Computed values

[r2SCAN+U] VPaFe2O8 [I-4m2]: Fe 3d electron count per atom (filled states) = 5.7, mean energy of the filled iron 3d states measured from the valence band edge = -5.85 eV, Pa 6d electron count per atom (filled states) = 1.5, mean energy of the filled protactinium 6d states measured from the valence band edge = -4.13 eV, Pa 5f electron count per atom (filled states) = 1.5, mean energy of the filled protactinium 5f states measured from the valence band edge = -2.50 eV
[HSE06] Ga2CaBa2As4 [C2/m]: calculated band-gap energy = 0.52 eV
[r²SCAN] η-AuSn4 [Ccce]: volume = 25.5 Å³ per atom; vs experiment: AuSn4 (Aea2): volume = 24.84 Å³/atom (diffraction)
[r²SCAN] Mg5Ca [F-43m]: ε2 at 3 eV excluding the intraband (Drude) term = 2.7, ε2 at 5 eV excluding the intraband (Drude) term = 1.7
[r2SCAN+rVV10] Sr2BaAsN [P4/mmm]: calculated band-gap energy = 0.00 eV
[r2SCAN+rVV10] Nd2O5C [Cmcm]: E_form = -3.02 eV/atom
[r2SCAN+rVV10] LaSnSb2 [P4/nmm]: ε2 at 3 eV excluding the intraband (Drude) term = 16, ε2 at 5 eV excluding the intraband (Drude) term = 7.1
[r2SCAN+rVV10] GeVTe3 [P-1]: elastic constant C11 = 79.5 GPa, elastic constant C12 = 26.3 GPa, elastic constant C13 = 10.0 GPa, elastic constant C22 = 94.2 GPa, elastic constant C23 = 14.4 GPa
[r²SCAN] Ti2ZrTe [Cmcm]: Zr 4d electron count per atom (filled states) = 3.3, centroid of the occupied Zr 4d PDOS (EF = 0) = -1.82 eV, Ti 3d electron count per atom (filled states) = 3.0, centroid of the occupied Ti 3d PDOS (EF = 0) = -1.38 eV, Te 5s electron count per atom (filled states) = 1.6, centroid of the occupied Te 5s PDOS (EF = 0) = -13.48 eV
[r²SCAN] MoSc2N4 [Pnma]: energy relative to competing phases = 53 meV atom⁻¹
[r²SCAN] AlIrCoSc [F-43m]: solar absorptance at zero transmittance = 44 %, daylight transmission at 10 nm thickness = 30 %, average interband ε₂ between 800 and 2500 nm = 49
[EAM (force field)] MoTa3 [Immm]: lowest optical-branch frequency at the BZ center (negative for an imaginary mode) = 92.51 cm-1
[r²SCAN] GaIn3Ag4Ba2 [P-4m2]: N(EF) = 0.64 per eV per atom
[HSE06 + spin-orbit coupling] BiBa2SbS5 [Cmc21], conduction-band electrons: Seebeck coefficient S at T = 600 K and doping concentration 1e+18 cm⁻³ = 1 μV/K, Seebeck coefficient S at T = 600 K and doping concentration 1e+19 cm⁻³ = -140 μV/K, Seebeck coefficient S at T = 600 K and doping concentration 1e+20 cm⁻³ = -145 μV/K, Seebeck coefficient S at T = 600 K and doping concentration 1e+21 cm⁻³ = -59 μV/K
[r²SCAN] TaCu3Te4 [P-43m], (100) slab (remark: may be polar): specific surface energy = 0.53 J m-2
[HISS] CuRuMg2 [P4/mmm], (110) plane strained biaxially by +3%: calculated band-gap energy = 0.00 eV
[r²SCAN] Al4ZnBa2Si3 [P-4m2]: spectral width of the hyperbolic regime = 0.15 eV, average interband ε₂ between 800 and 2500 nm = 29
[r²SCAN] ZnPt2Ti3 [Pmma]: ħω_p = 2.74 eV, rms Fermi velocity ⟨v_F²⟩^(1/2) = 3.26 ×10⁵ m/s, product of resistivity and mean free path = 23.6 ×10⁻¹⁶ Ω m², ωp,min = 2.12 eV, maximum plasma energy ħω_p = 3.52 eV, ρλ along the most favorable axis = 15.0 ×10⁻¹⁶ Ω m²
[MACE-MPA-0 (machine-learned potential)] Co2PtCu4Al3 [P3m1]: elastic tensor component C44 = 40.21 GPa, ν (Hill average) = 0.346, isotropic aggregate VP = 4.802 km/s, speed of sound (shear waves, polycrystal) = 2.328 km/s, θD^el = 321.2 K
[r2SCAN+U] Cr4V2O9 [P-3c1], at 600 K: intragrain lattice thermal conductivity along a for a grain size of 100 nm = 6.8 W/(m K), lattice thermal conductivity κL of an individual 100 nm crystallite along the b axis = 6.8 W/(m K), c-axis lattice thermal conductivity of a single 100 nm grain = 6.5 W/(m K)
[r²SCAN] ZrPdAl [P-62m]: Pd–Al nearest-neighbor distance = 2.56 angstrom, Zr–Pd nearest-neighbor distance = 2.82 angstrom
[PBE0] β-Ga2O3, O-site vacancy complexed with Mg substituting for Ga: ε(1+/1-) − Ev = 3.39 eV
[r2SCAN with HSE06 band edges] LaRhO3 [Pnma], interstitial H: unpaired-spin count for q = +1 = 0.00, unpaired-spin count for q = 0 = 1, unpaired-spin count for q = -1 = 0.00
[r²SCAN] ZrAl3-type Pd3Mn: Mn root mean square displacement (1D RMSD) at 0 K = 0.044 angstrom, Pd root mean square displacement (1D RMSD) at 0 K = 0.036 angstrom
[r²SCAN] LaOS [I4/mmm]: S 3p electron count per atom (filled states) = 4.4, mean energy of the filled sulfur 3p states measured from the valence band edge = -2.69 eV
[r²SCAN] AuBiO2 [Cmcm]: high-frequency dielectric constant = 6.73, lowest optical phonon frequency at Γ = -84 cm-1, highest zone-centre vibrational frequency including the LO shift = 666 cm-1
[HSE06] Pb2TeO5 [C2/c]: calculated direct band gap = 3.76 eV, calculated band gap including spin-orbit coupling = 3.31 eV, density ρ = 8.63 g/cc, energy relative to competing phases = -25 meV atom⁻¹; vs experiment: density = 8.806 g/cm³ (ottoite, calculated from X-ray cell)
[r2SCAN+U] MoCoSr2O6 [C2/m], Sr 3d5/2 core-level photoemission: binding energy below the valence band edge = 132.42 eV
[HSE06+D3] Sn2OI2 [C2/m]: E_form = -0.82 eV/atom
[r2SCAN with HSE06 band edges] AuAgO2 [P21/c], Ni substituting for Ag: zero-phonon line (ZPL) for hole capture at q = 0 = 0.97 eV, reorganisation energy λ for hole capture by a centre of charge 0 = 0.15 eV, average phonon energy for hole capture in charge state 0 = 32 meV, lower bound on the electron–phonon coupling strength (Huang–Rhys S) for hole capture at defect charge 0 = 4.7, crossing-point barrier for nonradiative multiphonon hole capture by the center in charge state 0 = 1.13 eV, emission peak energy for radiative hole capture in charge state 0 = 0.82 eV
[r²SCAN] ScIrPdAl [F-43m]: CIELAB lightness L* = 71, a* value = 6, b* (CIELAB color) = 9, CIE 1976 a,b chroma = 11
[r2SCAN+rVV10] film of CoPt(001) (P4/mmm) on LaCuO3(01-12) (R-3c): work of separation = 4.76 J m-2, shortest nearest-neighbour distance across the interface = 1.82 angstrom, Φ(CoPt) − Φ(LaCuO3) = -1.99 eV